When Ga4PAsSb2 in P-4m2 is calculated with SevenNet-l3i5 (machine-learned potential) (remark: without LO-TO splitting), the highest phonon wavenumber at q = 0 (without LO–TO splitting) is 311 cm⁻¹.
We ran PET-OMAD-S (machine-learned potential) on BeHgGeSe₄ in I-4 (remark: without LO-TO splitting) and found that its highest phonon wavenumber at q = 0 (without LO–TO splitting) is 489 cm⁻¹.
We ran MACE-MPA-0 (machine-learned potential) on ordered Ba₀.₅Sr₀.₅PdGa in P-3m1 (remark: without LO-TO splitting) and found that its highest phonon wavenumber at q = 0 (without LO–TO splitting) is 165 cm⁻¹.
We ran r2SCAN+rVV10 on Nd2(C3H2O6)3·6H2O in R32 (remark: without LO-TO splitting) and found that its highest phonon wavenumber at q = 0 (without LO–TO splitting) is 3594 cm⁻¹.
When SrAl2Sb2 in R-3m is calculated with r2SCAN+rVV10 (remark: without LO-TO splitting), the highest phonon wavenumber at q = 0 (without LO–TO splitting) is 409 cm⁻¹.
We ran HSE12s on GaSc3N3As in P3m1 (remark: without LO-TO splitting) and found that its highest phonon wavenumber at q = 0 (without LO–TO splitting) is 674 cm⁻¹.
We ran rVV10 on TiPtSe3Te in P3m1 (remark: without LO-TO splitting) and found that its highest phonon wavenumber at q = 0 (without LO–TO splitting) is 259 cm⁻¹.
When NaCl-type MnN is calculated with DFT (r2SCAN) (remark: without LO-TO splitting), the highest phonon wavenumber at q = 0 (without LO–TO splitting) is 437 cm⁻¹.
We ran DFT (r2SCAN) on Al₂HfO₅ in Cmcm (remark: without LO-TO splitting) and found that its highest phonon wavenumber at q = 0 (without LO–TO splitting) is 865 cm⁻¹.
When Sc₆GaN₇ in Immm is calculated with DFT (PBEsol) (remark: without LO-TO splitting), the highest phonon wavenumber at q = 0 (without LO–TO splitting) is 661 cm⁻¹.
When CuS in P6₃mc (under biaxial strain of -1.2% in the (0001) plane) is calculated with PET-OMat-S (machine-learned potential) (remark: without LO-TO splitting), the highest phonon wavenumber at q = 0 (without LO–TO splitting) is 322 cm⁻¹. As measured, CuS (P63/mmc) has a highest zone-centre phonon of 475 cm⁻¹ (film, Raman spectroscopy).
When FrCsAgScCl6 in F-43m is calculated with DFT (r2SCAN) (remark: without LO-TO splitting), the highest phonon wavenumber at q = 0 (without LO–TO splitting) is 292 cm⁻¹.
When Ag₂HgSnS₄ in I-42m (+1% strain applied along the [001] axis) is calculated with optB88-vdW (remark: without LO-TO splitting), the highest phonon wavenumber at q = 0 (without LO–TO splitting) is 302 cm⁻¹.
When BaZrS₃ in Cc is calculated with r2SCAN+rVV10 (remark: has imaginary modes; without LO-TO splitting), the highest phonon wavenumber at q = 0 (without LO–TO splitting) is 372 cm⁻¹.
We ran hybrid DFT (HSE06) on CuAl in P6/mmm (constrained to the NiAl lattice) (remark: without LO-TO splitting) and found that its highest phonon wavenumber at q = 0 (without LO–TO splitting) is 432 cm⁻¹.
We ran DFT (PBEsol) on MgIr₂Ga in P4/mmm (remark: without LO-TO splitting) and found that its highest phonon wavenumber at q = 0 (without LO–TO splitting) is 356 cm⁻¹.